DFT results

chalcopyrite CuInTe2 | RPBE | isotropic shear modulus: 18.5 GPa | isotropic Young's modulus: 47.6 GPa | isotropic Poisson's ratio: 0.284 | elastic constant C11: 52.5 GPa | elastic constant C12: 29.3 GPa | elastic constant C13: 28.7 GPa [measured: Young's modulus 64 GPa (chalcopyrite, ultrasound), Poisson's ratio 0.313]
FeGe(OH)6 (P1) | revPBE | isotropic shear modulus: 40.6 GPa | isotropic Young's modulus: 99.8 GPa | isotropic Poisson's ratio: 0.228